According to r²SCAN+rVV10, Cu2TeBr6 [R-3] has a m_e* (DOS) of 1.8 m_e, a conduction-band effective DOS at 300 K of 6.1e+19 cm^-3, an energy separation to the next conduction band of 0.18 eV, a hole mass of 4.1 m_e, a hole density-of-states effective mass of 13 m_e and an effective density of states for holes at T = 300 K of 1.2e+21 cm^-3.
According to r²SCAN with HSE06 band edges, a Cd_Hg center in ordered Hg₀.₅Cd₀.₅O [C2/m, No. 12] (in equilibrium with the competing phases the host would decompose into) (remark: The perfect crystal gains by a distortion that a defect or a carrier set off in another calculation, so it is probably unstable at 0 K, and these numbers are for the undistorted form) has a defect formation energy at the valence band maximum (q = 0) of 1.03 eV.
According to HSE, RbTaSi₃O₉ [P-6c2, No. 188] has a calculated band gap E_g of 6.03 eV.
According to r²SCAN+SOC, ordered LaZn₂Sn₀.₅Ge₁.₅ [P-4m2, No. 115] has a DOS within ~0.4 eV of E_F of 0.372 states/eV per atom.
According to PBEsol+U, EuMnSbF [P4/nmm, No. 129] has an electronic contribution to the dielectric constant of 8.38, an ε_ionic of 8.02, a refractive index n of 2.90, a birefringence Δn of 0.592, a reflectivity below the band gap of 0.237 and an electronic polarizability of 14.9 Å³ per formula unit.
At the r²SCAN level, L12 UAl₃ shows a g(E_F) of 0.50 per eV per atom.
At the MACE-MPA-0 (machine-learned potential) level, Pb₂ScNbO₆ [C2/m, No. 12] shows a G_Hill of 68.98 GPa, a Young's modulus (Voigt–Reuss–Hill average) of 179.8 GPa, an isotropic Poisson ratio (VRH) of 0.303, a v_L (polycrystal) of 5.597 km s⁻¹, a polycrystalline transverse sound velocity of 2.974 km s⁻¹ and a Debye temperature (elastic) of 412.5 K.
According to HSE, L12 Pt₃Al (uniaxial [111] strain of -1.5%) has a volume per atom of 14.5 Å³ per atom.
At the HSE level, ordered Mg₀.₂₅Cd₀.₇₅S₀.₇₅Se₀.₂₅ [Pmmm, No. 47] (+1.5% (100) biaxial strain, out-of-plane dimension fixed) shows a calculated band gap E_g of 0.77 eV.
At the r²SCAN level, the (21-34) facet of ordered Sr₀.₅Ca₀.₅O [R-3m, No. 166] (SrCaO₂ termination above SrCaO₂, from the bulk band edges) shows a surface ionization potential (IP) of 4.11 eV.
At the r²SCAN level, SrMgGe [P4/nmm] shows a shear modulus of 33.5 GPa, a modulus of elasticity of 80.0 GPa, a Poisson's ratio of 0.20, a ρ of 3.90 g cm⁻³, a bulk modulus B of 43.7 GPa and a universal elastic anisotropy index of 0.24.
At the r²SCAN and r²SCAN+rVV10 level, InSbSe [Cm] (remark: signs depend on the cell's orientation) shows a lattice contribution to the linear electro-optic coefficient r33 of -3.44 pm/V, a lattice contribution to the linear electro-optic coefficient r51 of -4.76 pm/V, a lattice contribution to the linear electro-optic coefficient r42 of -3.69 pm/V, a lattice contribution to the linear electro-optic coefficient r21 of -3.73 pm/V, a lattice contribution to the linear electro-optic coefficient r13 of -1.63 pm/V and a lattice contribution to the linear electro-optic coefficient r23 of -2.62 pm/V.
At the r²SCAN level, Ti4Ga2CO [P-3m1] shows a shear modulus of 105 GPa, a modulus of elasticity of 258 GPa, a Poisson's ratio of 0.23, a ρ of 5.64 g cm⁻³, a bulk modulus B of 159 GPa and a universal elastic anisotropy index of 0.11.
According to r²SCAN, ordered Mo₁.₅W₀.₅O₃ [R3, No. 146] has a ρ of 8.936 g cm⁻³, an average nearest-neighbor distance ⟨d_NN⟩ of 2.054 Å, a cell parameter a of 4.644 Å, a c-axis length of 16.94 Å, an average distance from Mo to its 6 nearest neighbors of 2.099 Å and an average distance from W to its 6 nearest neighbors of 2.083 Å.
At the vdW-DF2 level, InSbGeSe₄ [R3m, No. 160] shows a directionally averaged hole effective mass (harmonic mean) of 0.618 m_e.
At the AMSET without the carriers' screening of phonons (r²SCAN's bands fitted to HSE06's, with spin-orbit coupling) level, Ba2InO3I [P4/nmm] shows a Fröhlich scattering fraction for holes in the impurity-free crystal at 600 K of 98 %, a thermoelectric power factor (PF) anisotropy ratio, best/worst axis, with hole doping optimized for the best axis (AMSET, T = 600 K) of 147.8, a maximum p-type power factor along the best axis at 600 K from AMSET of 1.0 μW/(cm K²), an electrical conductivity σ computed with AMSET for 10¹⁹ cm⁻³ hole doping at 600 K of 3 S/cm and a hole mobility at p = 10¹⁹ cm⁻³ and 600 K (AMSET) of 2 cm²/Vs.
According to GGA-PBEsol, CdCl2-type NiCl₂ has a cell parameter a of 3.418 Å and a c-axis length of 18.018 Å. When it is measured, a = 3.465, c = 17.304 Å (single crystal, single-crystal X-ray diffraction).
At the r²SCAN level, MgPd3Ni2 [P-3m1] shows a ρ of 9.277 g cm⁻³, an average nearest-neighbor distance ⟨d_NN⟩ of 2.575 Å, a cell parameter a of 4.268 Å, a c-axis length of 5.231 Å and a ⟨d⟩ from the Ni site to its 8 NNs of 2.610 Å.
At the HISS level, NbO₂ [P4₂/mnm, No. 136] (in the TiO₂ lattice) shows a calculated band gap E_g of 0.00 eV. In experiments on unstrained NbO2 (I41/a), the band gap is 0.88 eV.
According to HSE, a V_Se center in NaDySe₂ [R-3m, No. 166] (remark: further charges may be stable; 4f levels left out) has a charge-state transition level (2+/+) referenced to the VBM of 1.65 eV, a charge-state transition level (2+/+) under the CBM of 0.97 eV, a charge-state transition level (+/0) referenced to the VBM of 2.33 eV and a charge-state transition level (+/0) under the CBM of 0.29 eV.
At the r²SCAN level, Zr₈CuNiGa₂ [P422, No. 89] shows a ρ of 7.008 g cm⁻³, an average nearest-neighbor distance ⟨d_NN⟩ of 2.745 Å, a cell parameter a of 6.665 Å, a c-axis length of 5.289 Å, an average distance from Ni to its 10 nearest neighbors of 2.765 Å and an average distance from Cu to its 10 nearest neighbors of 2.770 Å.
At the r²SCAN+rVV10 level, Ag2PbCl4 [C2/m] shows a nearest-neighbour Ag–Cl distance of 2.51 Å and a nearest-neighbour Pb–Cl distance of 2.89 Å.
According to r²SCAN+rVV10, C₂₀H₁₂Cd₃N₂O₁₂ [P-1, No. 2] has an electric field gradient (EFG) V_zz at nitrogen nuclei of -8.31 ×10²¹ V/m², an EFG asymmetry parameter η at the N site of 0.23, a magnitude of C_Q(N) of 4.11 MHz and a position of the highest-frequency peak in the nitrogen NQR spectrum of 3.32 MHz.
At the LDA level, NbNi₂ [Immm, No. 71] (in the NbPt₂ lattice) shows a DOS within ~0.2 eV of E_F of 0.965 states/eV per atom and an average Fermi velocity of 3.471 10⁵ m/s.